Computed values

| compound | symmetry | system | theory | remark | result | expt. |
|---|---|---|---|---|---|---|
| Pd₃Ag₂As₂ | C2/m | - | r2SCAN meta-GGA | - | number of 4p electrons per arsenic atom in filled states 3.5; arsenic 4p band centre (filled states only, Fermi level at zero) -4.13 eV | - |
| K₃(CO₃)F | R3̄c | F vacancy (V_F) | DD-RSH-CAM | - | transition level ε(1+/0) measured from the VBM 6.06 eV; transition level ε(1+/0) measured down from the CBM 3.19 eV; transition level ε(0/1−) measured from the VBM 8.41 eV; transition level ε(0/1−) measured down from the CBM 0.84 eV | - |
| HgAl₂Te₃Se | P1 | - | r2SCAN+rVV10 | - | centroid of the occupied Te 5p PDOS (E_VBM = 0) -2.05 eV; number of 4p electrons per selenium atom in filled states 4.7; centroid of the occupied Se 4p PDOS (E_VBM = 0) -2.57 eV | - |
| WFePt₆ | C2/m | - | r2SCAN meta-GGA | - | plasma frequency ωp 3.87 eV; vF,rms 3.81 ×10⁵ m/s; ρ0λ product 13.7 ×10⁻¹⁶ Ω m²; minimum unscreened plasma frequency 3.51 eV; largest principal value of ωp 4.48 eV; product of bulk resistivity and mean free path (ρ0λ) along the optimal axis 11.3 ×10⁻¹⁶ Ω m² | - |
| HfSi(210) on CdCN₂(011̄2) | - | - | r2SCAN+rVV10 | this method failed a lab check: work of separation | work of separation 1.08 J m-2 | - |
| V₃S | I4̄2m | (110)-oriented surface, V-terminated, with 2 V beneath | r2SCAN meta-GGA | - | surface formation energy 1.8 J m-2 | - |
| Cs₄AuIBrCl | P2/m | - | r2SCAN meta-GGA | doubtful | mh* (harmonic average over directions) 2.110 m₀ | - |
| Mg₃In₂Ga₂ | C2/m | - | r2SCAN meta-GGA | - | volume per atom 21 Å³/atom | - |
| grossite calcium dialuminate | - | - | r2SCAN meta-GGA | - | Froehlich coupling parameter of the electron polaron 2.38; e⁻ polaron binding energy 175 meV; electron-polaron mass m_pol 0.73 m₀; average LO phonon energy 71 meV | - |
| orthorhombic perovskite strontium plumbate | - | - | HSE06 hybrid DFT | - | lattice parameter a 5.967 angstrom; cell length b 8.319 angstrom; lattice constant c 5.845 angstrom | a = 5.955 Å (298 K, powder XRD, on the paper's own axes) |
| Ta₂O₅ (tantalum pentoxide) | Pmma | - | r2SCAN meta-GGA | - | minimum Ta–O interatomic distance 1.92 angstrom | - |
| CsK₅F₆ | C2/m | - | r2SCAN shifted to the HSE06 gap | - | refractive index in the long-wavelength limit 1.42; optical permittivity ε_opt 2.03; refractive index at 589 nm 1.43; static electronic birefringence 0.001; Δn at 589 nm 0.001; Abbe number Vd 91 | - |
| Ni₂Co₂SeS₇ | Pm | - | r2SCAN+DMFT at 600 K with a fixed double counting | - | share of the density of states projected onto magnetic ions at the poorer gap edge in dynamical mean-field theory (0 if there is no gap or a wide band sets it) 0.00 % | - |
| SrV₃O₉ | C222₁ | - | HSE06 hybrid DFT | - | calculated band-gap energy 1.6 eV | - |
| L21 MnFe₂Si | - | Be atom occupying a Mn lattice site (Be_Mn), 1 in 8 | HSE06 hybrid DFT | doubtful: the cell isn't fully relaxed | density of electronic states g(E) within roughly 0.4 eV on either side of the Fermi level 0.389 states/eV per atom; electron spin polarization in an energy window around EF -52.64 %; net magnetic moment of the simulation cell (spin only) 64.52 μ_B; maximum site-projected spin moment 3.748 μ_B | - |
| ScIn₂Sn | P4/mmm | - | r2SCAN meta-GGA | - | C11 90.7 GPa; C12 50.6 GPa; C13 53.0 GPa; C33 90.3 GPa; C44 19.3 GPa; C66 17.3 GPa | - |